Calculated properties

We ran VASP (PBEsol) on a crystal of Cu2O with nitrogen doping of 10^16 per cm³, thermally annealed at 875 °C following 875 °C growth at anion share 0.95 under hydrogen at 10^0 bar (remark: hydrogen from H2 or its compound with the anion, whichever gives it the lower chemical potential) and found that its base-10 logarithm of the hole concentration per cm³ is 20.61.
We ran r²SCAN on TiMn4Co10Ge5 [I4/m] and found that its maximum atomic magnetic moment μ_max is 3.24 Bohr magnetons, its magnetization is 1.10 T, its magnitude of the spin polarisation P at the Fermi energy is 95 % and its energy advantage of parallel spin alignment over the best alternative arrangement is 124 meV per magnetic atom.
When tetragonal La1 Na1 O2 [P4/nmm] is calculated with r²SCAN, the density is 4.00 g/cm³, the energy relative to competing phases is 115 meV atom⁻¹ and the cohesive energy of the solid is 5.45 eV atom⁻¹.
We ran r2SCAN+rVV10 on monoclinic Mg1 S8 Sc4 Tl2 [P2/m] and found that its ΔHf is -1.81 eV atom⁻¹.
We ran r2SCAN+rVV10 on orthorhombic Li1 Mn1 O4 V1 [Cmcm] and found that its density is 3.81 g/cm³, its energy relative to competing phases is -8 meV atom⁻¹ and its cohesive energy of the solid is 5.53 eV atom⁻¹.
We ran r2SCAN+rVV10 on orthorhombic Ag2 Ba1 Ge1 S4 [I222] and found that its ΔHf is -0.94 eV atom⁻¹.
When rhombohedral Bi1 Rb1 S2 [R-3m] is calculated with HSE06@PBE, the computed bandgap energy is 2.04 eV. Experimentally, Bi1 Rb1 S2 (R-3m) has a band gap of 1.36 eV (300 K, thermal gap).
We ran r²SCAN on Si2B2O7 [P-31m] and found that its G is 144 GPa and its E-modulus is 361 GPa.
We ran CHGNet 0.3.0 (machine-learned potential) on rhombohedral Ba1 Ni2 O8 Sb2 [R3] (remark: without LO-TO splitting) and found that its highest Γ-point phonon frequency is 656 1/cm.
We ran MACE-MPA-0 (machine-learned potential) on cubic Al1 Li2 Ti1 [Fm-3m] and found that its ΔHf is 0.09 eV atom⁻¹.
When monoclinic Co1 O6 Sr2 U1 [P21/c] is calculated with r2SCAN+U, the density is 6.82 g/cm³ and the energy relative to competing phases is 12 meV atom⁻¹.
When orthorhombic F1 Tl1 [Pbcm] is calculated with vdW-DF-cx, the density is 8.82 g/cm³ and the energy relative to competing phases is -197 meV atom⁻¹. Experiment gives it a density of 8.36 g/cm³ (orthorhombic).